Calculations on Y3CoO in P4/mbm with PBEsol+DMFT yield an electronic specific heat coefficient of 12.390 mJ/(mol K²).
Calculations on As2 Eu1 O8 Sr2 in R-3m, no. 166 with r2SCAN meta-GGA yield a hull distance of 33 meV per atom, a cohesion energy of 5.12 eV atom⁻¹, a N(EF) of 0.05 per eV per atom, a γ_band of 1.7 mJ/(mol K²) and a crystal density of 5.55 g/cm3.
When AlO(OH) (Pnma) is measured, the standard entropy is 35.3 J/(mol K) (at 298 K). With r2SCAN meta-GGA, we obtain for aluminium oxide hydroxide (AlO(OH)) in Pmn21, no. 31 a vibrational contribution to the entropy at 50 K of 0.4 J/(mol K), a vibrational contribution to the entropy at 100 K of 2.8 J/(mol K), a vibrational contribution to the entropy at 200 K of 16.8 J/(mol K), a vibrational contribution to the entropy at 298 K of 33.6 J/(mol K), a vibrational contribution to the entropy at 600 K of 78.4 J/(mol K) and a vibrational contribution to the entropy at 1000 K of 120.0 J/(mol K).
With r2SCAN meta-GGA, we obtain for Cu1 In2 Ni3 Zr2 in P3m1, no. 156 a hull distance of 20 meV per atom, a cohesion energy of 4.64 eV atom⁻¹, a N(EF) of 0.52 per eV per atom, a γ_band of 9.76 mJ/(mol K²) and a crystal density of 8.40 g/cm3.
With r2SCAN meta-GGA, we obtain for HfTi3Zn2 in P4/mmm a hull distance of 53 meV per atom, a cohesion energy of 4.03 eV atom⁻¹, a N(EF) of 0.82 per eV per atom, a γ_band of 11.64 mJ/(mol K²), a crystal density of 7.40 g/cm3 and a spin-orbit-corrected formation energy per atom of -0.136 eV atom⁻¹.
With r2SCAN meta-GGA, we obtain for C9 Ti10 in C2/c, no. 15 a hull distance of 1 meV per atom, a cohesion energy of 7.05 eV atom⁻¹, a N(EF) of 0.25 per eV per atom, a γ_band of 11.0 mJ/(mol K²) and a crystal density of 4.80 g/cm3.
Calculations on Ag1 Al2 La1 Zn1 in I-4m2, no. 119 with r2SCAN meta-GGA yield a hull distance of 39 meV per atom, a cohesion energy of 3.51 eV atom⁻¹, a N(EF) of 0.37 per eV per atom, a γ_band of 4.40 mJ/(mol K²) and a crystal density of 5.83 g/cm3.
With r2SCAN meta-GGA, we obtain for In1 Pd4 Ta1 in C2/m, no. 12 a hull distance of 67 meV per atom, a cohesion energy of 4.91 eV atom⁻¹, a N(EF) of 0.54 per eV per atom, a γ_band of 7.68 mJ/(mol K²), a crystal density of 12.44 g/cm3 and a spin-orbit-corrected formation energy per atom of -0.454 eV atom⁻¹.
With r2SCAN, harmonic, at constant volume, we obtain for Pt1 Si2 in Pnnm, no. 58 a Cv (r2SCAN, harmonic, T = 298 K) of 65.7 J/(mol K).
Calculations on ThCr2Si2-type BaRh2As2 with r2SCAN meta-GGA yield a vibrational contribution to the entropy at 50 K of 25.0 J/(mol K), a vibrational contribution to the entropy at 100 K of 70.0 J/(mol K), a vibrational contribution to the entropy at 200 K of 140.0 J/(mol K), a vibrational contribution to the entropy at 298 K of 186.0 J/(mol K), a vibrational contribution to the entropy at 600 K of 271.0 J/(mol K) and a vibrational contribution to the entropy at 1000 K of 334.0 J/(mol K).
Calculations on Ga4 Pt2 Y3 in C2/m, no. 12 with r2SCAN meta-GGA yield a hull distance of 20 meV per atom, a cohesion energy of 4.94 eV atom⁻¹, a N(EF) of 0.29 per eV per atom, a γ_band of 6.03 mJ/(mol K²), a crystal density of 8.61 g/cm3 and a spin-orbit-corrected formation energy per atom of -1.031 eV atom⁻¹.
With GGA-PBEsol, we obtain for Cu3PSe4 in P-43m a min. optical phonon freq. at Γ (imag. as negative) of 60.61 cm⁻¹, an isotropically averaged linear thermal expansion coefficient (TEC) at room temperature of 9.222 ppm/°C, a Grüneisen γ(300 K) of 1.041, a Cp (300 K) of 191.60 J/(mol K) and an absolute entropy at 298.15 K of 294.48 J/(mol K).
With r2SCAN meta-GGA, we obtain for B3 Ge2 Mn8 in Pmmn, no. 59 a hull distance of 47 meV per atom, a cohesion energy of 4.27 eV atom⁻¹, a N(EF) of 0.32 per eV per atom, a γ_band of 9.6 mJ/(mol K²) and a crystal density of 6.83 g/cm3.
With r2SCAN meta-GGA, we obtain for YPtGa in Pnma a hull distance of 0.0 meV per atom, a cohesion energy of 5.42 eV atom⁻¹, a N(EF) of 0.52 per eV per atom, a γ_band of 3.69 mJ/(mol K²), a crystal density of 10.07 g/cm3 and a spin-orbit-corrected formation energy per atom of -1.196 eV atom⁻¹.
Calculations on Ac3 Am1 Cu2 O8 in P4mm, no. 99 with r2SCAN meta-GGA yield a hull distance of 44 meV per atom, a cohesion energy of 5.84 eV atom⁻¹, a N(EF) of 0.30 per eV per atom, a γ_band of 9.9 mJ/(mol K²), a crystal density of 9.35 g/cm3 and a spin-orbit-corrected formation energy per atom of -2.764 eV atom⁻¹.
With r2SCAN meta-GGA, we obtain for BaIn3Ga in I4mm a hull distance of 8 meV per atom, a cohesion energy of 2.92 eV atom⁻¹, a N(EF) of 0.19 per eV per atom, a γ_band of 2.25 mJ/(mol K²) and a crystal density of 6.52 g/cm3.
With r2SCAN meta-GGA, we obtain for Al1 Ba3 F9 in Pnma, no. 62 a vibrational contribution to the entropy at 50 K of 42 J/(mol K), a vibrational contribution to the entropy at 100 K of 122 J/(mol K), a vibrational contribution to the entropy at 200 K of 264 J/(mol K), a vibrational contribution to the entropy at 298 K of 369 J/(mol K), a vibrational contribution to the entropy at 600 K of 578 J/(mol K) and a vibrational contribution to the entropy at 1000 K of 741 J/(mol K).
With r2SCAN meta-GGA, we obtain for strontium thiocyanate (Sr(SCN)2) in C2/c, no. 15 a vibrational contribution to the entropy at 50 K of 23.1 J/(mol K), a vibrational contribution to the entropy at 100 K of 66.5 J/(mol K), a vibrational contribution to the entropy at 200 K of 133.7 J/(mol K), a vibrational contribution to the entropy at 298 K of 182.0 J/(mol K), a vibrational contribution to the entropy at 600 K of 281.4 J/(mol K) and a vibrational contribution to the entropy at 1000 K of 361.2 J/(mol K).
Calculations on Hf2 Mn3 Si1 in P63/mmc, no. 194 with r2SCAN meta-GGA yield a hull distance of 49 meV per atom, a cohesion energy of 4.92 eV atom⁻¹, a N(EF) of 0.65 per eV per atom, a γ_band of 9.24 mJ/(mol K²), a crystal density of 10.11 g/cm3 and a spin-orbit-corrected formation energy per atom of -0.413 eV atom⁻¹.
With a learned potential, quasi-harmonic to first order, at constant pressure, without any electrons' part, on a structure that the potential relaxed and DFT didn't, we obtain for PON in I-43m a constant-pressure heat capacity at room temperature from a machine-learning potential of 40.8 J/(mol K).
Calculations on Au1 C3 Zr4 in P63/mmc, no. 194 with r2SCAN meta-GGA yield a hull distance of 10 meV per atom, a cohesion energy of 7.04 eV atom⁻¹, a N(EF) of 0.42 per eV per atom, a γ_band of 7.92 mJ/(mol K²), a crystal density of 8.25 g/cm3 and a spin-orbit-corrected formation energy per atom of -0.916 eV atom⁻¹.
With r2SCAN meta-GGA, we obtain for Ca2 Pd2 Sn3 in C2/m, no. 12 a hull distance of 71 meV per atom, a cohesion energy of 3.85 eV atom⁻¹, a N(EF) of 0.41 per eV per atom, a γ_band of 6.86 mJ/(mol K²), a crystal density of 6.65 g/cm3 and a spin-orbit-corrected formation energy per atom of -0.679 eV atom⁻¹.
With r2SCAN meta-GGA, we obtain for Au2 Pd9 Pt1 in P4/mmm, no. 123 a hull distance of 6 meV per atom, a cohesion energy of 4.16 eV atom⁻¹, a N(EF) of 1.26 per eV per atom, a γ_band of 35.6 mJ/(mol K²), a crystal density of 13.91 g/cm3 and a spin-orbit-corrected formation energy per atom of -0.049 eV atom⁻¹.
With PBEsol+DMFT, we obtain for S8 Ti1 V2 Zr1 in C2/m, no. 12 an electronic specific heat coefficient of 38.52 mJ/(mol K²).
With r2SCAN, harmonic, we obtain for F31 K7 Th6 in R3, no. 146 a vibrational entropy S_vib at 298 K (r2SCAN) of 1298 J/(mol K), an ω_max(Γ) (r2SCAN, no LO-TO splitting) of 520 cm⁻¹, a most negative vibrational frequency with the r2SCAN meta-GGA (0 if all frequencies are real) of 0 cm⁻¹, a lowest Γ-point optical phonon frequency (r2SCAN, negative if imaginary) of 52 cm⁻¹, a r²SCAN mean phonon frequency of 216 cm⁻¹ and an E_ZPE (r2SCAN) of 40.1 meV per atom.
Calculations on Fe1 Rh2 Ta3 in P4/mmm, no. 123 (at the lattice parameters of Hf3FeRh2) with PBEsol+DMFT yield an electronic specific heat coefficient of 33.156 mJ/(mol K²).
Calculations on the (010) surface of CrMoAs2 in Pmc21 (12.5 Å film) with PBEsol+DMFT yield an electronic specific heat coefficient of 13.664 mJ/(mol K²).
With r2SCAN+U, we obtain for K2NiF4-type SrLaCoO4 in I4mm, no. 107 a CV,m at 50 K of 20.3 J/(mol K), a CV,m at 100 K of 61.6 J/(mol K), a CV,m at 200 K of 116.9 J/(mol K), a CV,m at 298 K of 142.1 J/(mol K), a CV,m at 600 K of 165.2 J/(mol K) and a CV,m at 1000 K of 170.8 J/(mol K).
Calculations on Cu12Zn3Si in P4/mmm with r2SCAN meta-GGA yield a hull distance of 9 meV per atom, a cohesion energy of 3.56 eV atom⁻¹, a N(EF) of 0.29 per eV per atom, a γ_band of 10.9 mJ/(mol K²) and a crystal density of 8.66 g/cm3.
Calculations on Fe1 Na3 O8 P2 in C2/c, no. 15 with r2SCAN+U yield a vibrational contribution to the entropy at 50 K of 17 J/(mol K), a vibrational contribution to the entropy at 100 K of 66 J/(mol K), a vibrational contribution to the entropy at 200 K of 174 J/(mol K), a vibrational contribution to the entropy at 298 K of 263 J/(mol K), a vibrational contribution to the entropy at 600 K of 459 J/(mol K) and a vibrational contribution to the entropy at 1000 K of 624 J/(mol K).
Calculations on Mo1 S4 Ta1 in Pmma, no. 51 with PBEsol+DMFT yield an electronic specific heat coefficient of 5.868 mJ/(mol K²).
In experiments on Al1 Cu3 (phase not stated), the heat capacity is 96.4 J/(mol K) (298 K). With r2SCAN meta-GGA, we obtain for Al1 Cu3 in Pmmn, no. 59 a CV,m at 50 K of 20.4 J/(mol K), a CV,m at 100 K of 56.4 J/(mol K), a CV,m at 200 K of 84.4 J/(mol K), a CV,m at 298 K of 92.4 J/(mol K), a CV,m at 600 K of 98.0 J/(mol K) and a CV,m at 1000 K of 99.2 J/(mol K).